Compound & Space group & Case & Method & Remark & Volume [Å³/atom] & measured \\
\hline
LiAg2CuCl4 & Pmn21 & - & DFT (r2SCAN) & - & 22.9 & - \\
AlB$_{2}$N$_{2}$P & P3m1, #156 & at p = 2 GPa & DFT (PBEsol) & - & 9.3 & - \\
HfIr & Cmmm, #65 & - & DFT (PBEsol) & - & 17.0 & - \\
Cu3SnO5 & P21/c & - & r²SCAN+rVV10 & - & 11.0 & - \\
PrSeCl & P4/nmm & - & SevenNet-0 (machine-learned potential) & - & 25.0 & - \\
O$_{3}$SiZn & P$\bar{1}$, #2 & - & DFT (PBEsol) & - & 12.5 & O3SiZn (C2/c): volume = 11.05 Å³/atom (diffraction) \\
C$_{2}$OsU$_{2}$ & I4/mmm, #139 & +3.6% (001) biaxial strain & DFT (PBEsol) & - & 15.2 & - \\
Pb$_{2}$S$_{3}$Zn & Immm, #71 & - & DFT (r2SCAN) & - & 23.1 & - \\
BrCl$_{2}$HRb$_{4}$ & P2/m, #10 & -0.5% [100] uniaxial strain & DFT (r2SCAN) & - & 36.1 & - \\
CScSnZr & P6$_{3}$mc, #186 & - & DFT (r2SCAN) & - & 18.1 & - \\
Ge$_{2}$Ir$_{2}$U & I4/mmm, #139 & +2% (001) biaxial strain & hybrid DFT (HSE06) & not the ground state; doubtful & 18.4 & - \\
F$_{5}$NiRb$_{2}$ & P4/mmm, #123 & FM & DFT (PBEsol) & doubtful & 17.7 & - \\
Nb$_{3}$Ru$_{5}$Ti$_{2}$ & P4/mmm, #123 & at p = 10 GPa & DFT (r2SCAN) & - & 14.6 & - \\
Bi3Te4 & R-3m & - & r²SCAN+rVV10 & - & 34.5 & - \\
ordered Ge$_{0.5}$Si$_{2.5}$N$_{4}$ & F$\bar{4}$3m, #216 & at p = 2 GPa & PET-OMAD-S (machine-learned potential) & - & 8.5 & - \\
C2H9AgN2O2 & P21/c, #14 & - & r²SCAN+rVV10 & - & 8.6 & - \\
B2 AlRh & - & - & vdW-DF3-opt2 & - & 13.3 & - \\
BaFe$_{2}$O$_{6}$Sr & P4/mmm, #123 & - & DFT (PBEsol) & - & 11.4 & - \\
FeNa$_{4}$O$_{3}$ & Cc, #9 & - & r²SCAN+U & - & 14.7 & volume = 14.99 Å³/atom (diffraction) \\
As$_{4}$CoIr$_{3}$Ti$_{4}$ & P$\bar{4}$3m, #215 & - & SevenNet-l3i5+D3(BJ) (machine-learned potential) & - & 16.7 & - \\
Cd2OS & I-42d & - & DFT (r2SCAN) & - & 20.3 & - \\
ClIK & Cm, #8 & - & DFT (PBEsol) & - & 39.4 & - \\
FeLaSi & P4/nmm, #129 & - & DFT (r2SCAN) & - & 20.7 & - \\
C$_{16}$H$_{13}$Cl$_{2}$N$_{3}$S & C2/c, #15 & - & r²SCAN+rVV10 & - & 10.7 & - \\
Al$_{8}$Fe$_{5}$ & I$\bar{4}$3m, #217 & - & DFT (r2SCAN) & - & 13.2 & - \\
RaBiO2I & Cmcm & - & DFT (r2SCAN) & - & 27.0 & - \\
CuNiSe2 & P-1 & - & DFT (r2SCAN) & - & 18.0 & - \\
Ca$_{2}$Ni$_{3}$RhSn$_{4}$ & P$\bar{4}$m2, #115 & - & DFT (r2SCAN) & - & 20.0 & - \\
TaIr & Cmcm & - & r²SCAN+rVV10 & - & 16.3 & TaIr (Pmma): volume = 15.47 Å³/atom (diffraction) \\
LaPtSn2Si & I4mm & - & AM05 & - & 22.4 & - \\
HfZr5N6 & P-6m2 & - & r²SCAN+SOC & - & 12.0 & - \\
MoO$_{6}$Sc$_{2}$ & P321, #150 & - & r²SCAN+rVV10 & - & 11.5 & - \\